Calculated properties

KTlSe (P21/m)
functional: r2SCAN+rVV10
energy above hull: 0.0 meV/atom
cohesive energy: 2.87 eV/atom
density: 5.31 g/cm³
formation energy with spin-orbit coupling: -0.853 eV/atom

Li2MgZnN2 (R3m, #160)
functional: PBEsol
lowest optical phonon at the zone centre (negative if imaginary): 199.6 cm⁻¹
mean electronic relative permittivity: 5.928
long-wavelength refractive index (mean over directions): 2.435

K2Zn3Cl8 (C2/m, #12)
functional: r2SCAN+rVV10
electron density of states mass: 0.47 m_e
effective density of conduction states at 300 K: 8.1e+18 per cm³
distance to the next conduction band: 1.16 eV
hole mass: 10 m_e
hole density of states mass: 16 m_e
effective density of valence states at 300 K: 1.6e+21 per cm³

BaMgRh2N2 (P4/mmm, #123)
functional: r²SCAN
lowest optical phonon at the zone centre (negative if imaginary): -118.0 cm⁻¹

phi-AgIn2
functional: PBEsol
volume: 21.8 Å³ per atom
expt.: volume 22.17 Å³/atom (diffraction)

In2GeS4 (Pnma, #62), indium on the germanium site (In_Ge)
functional: HSE06
transition level above valence band (+1/0): 0.57 eV
transition level below conduction band (+1/0): 0.72 eV
transition level above valence band (0/-1): 0.94 eV
transition level below conduction band (0/-1): 0.35 eV

BaSr2Sb2 (P-3m1, #164)
functional: r2SCAN+rVV10
field gradient Vzz (Ba): 2.06 ×10²¹ V/m²
field gradient's asymmetry (Ba): 0.00
quadrupole coupling size (Ba): 11.8 MHz
highest NQR line (Ba): 5.88 MHz
field gradient Vzz (Sr): 2.35 ×10²¹ V/m²
field gradient's asymmetry (Sr): 0.00

CoPd11Tl12 (Fmmm, #69), double counting: fixed, bands: r2scan, kelvin: 600
functional: r2SCAN+DMFT at 600 K with a fixed double counting, paramagnetic
paramagnet's gap by DMFT: 0.0 eV
mass enhancement by DMFT: 1.18
electronic heat capacity coefficient γ by DMFT, per formula unit: 40.0 mJ/(mol K²)
paramagnet's largest lasting local moment along one axis by DMFT: 0.68 μB
largest instantaneous local moment along one axis by DMFT: 1.60 μB